With r2SCAN, we obtain for TiIrZnAl (F-43m) an elastic constant (C11) of 205 GPa, an elastic constant (C12) of 175 GPa and an elastic constant (C44) of 122 GPa.

Calculations on CaTe2 (I4/mcm) with r2SCAN+rVV10 yield an energy above hull of 46 meV/atom, a cohesive energy of 3.65 eV/atom, a density of 5.28 g/cm³ and a formation energy with spin-orbit coupling of -1.231 eV/atom.

Calculations on a-Bi12Ti2.5Te20.8O64.7 with r2SCAN+rVV10 (remark: a learned potential made the glass) yield a density of 6.49 g/cm³.

With r2SCAN, we obtain for Lu6Zn23 (Fm-3m) a reflectance (450 nm) of 60 %, a reflectance (550 nm) of 62 %, a reflectance (633 nm) of 62 % and a reflectance (650 nm) of 63 %.

In experiments on RhPb (P6/mmm), the volume is 20.61 Å³/atom (diffraction). With rVV10, we obtain for CoSn-type RhPb a volume of 22.3 Å³/atom.

With r2SCAN, we obtain for Ca4N2S (Cmcm) (at 600 K) a cubic forces at classical thermal displacements percent of harmonic of 23, a four phonon percent of heat carrying phonons scattering of 18 and a tunnelling percent of conductivity of 25.

Calculations on the BaNiIn2(041) surface (Cmcm) (no spin) with r2SCAN yield a surface energy of 0.72 J/m2.

With r2SCAN, we obtain for Zr8C2N3 (C2/m) an elastic constant (C44) of 88.4 GPa, an elastic constant (C55) of 100 GPa, an elastic constant (C66) of 89.4 GPa, an elastic constant (C15) of 11.0 GPa, an elastic constant (C25) of 8.4 GPa and an elastic constant (C35) of 1.3 GPa.

Calculations on Cs2U3MoO12 (R-3m) with r2SCAN+U yield an energy above hull of 67 meV/atom and a density of 6.37 g/cm³.

Calculations on a Na-on-K antisite (NaK) in KNaTe (Pnma) with r2SCAN+rVV10 with HSE06 band edges yield a unpaired electrons (charge +1) of 1 and a unpaired electrons (charge 0) of 0.00.

With r2SCAN+rVV10, we obtain for ML MoSi2N4 in contact with W (111) a unrelaxed work of separation of 0.507 J/m², a spacing of 2.80 Å, a work function of the contact of 4.327 eV and a change of vacuum level on adding the sheet of -0.805 eV.

Calculations on Pr3AsS5Cl2 (Cc) (at 600 K) with r2SCAN yield a lattice thermal conductivity (a) of 0.57 W/(m K), a lattice thermal conductivity (b) of 0.62 W/(m K) and a lattice thermal conductivity (c) of 0.74 W/(m K).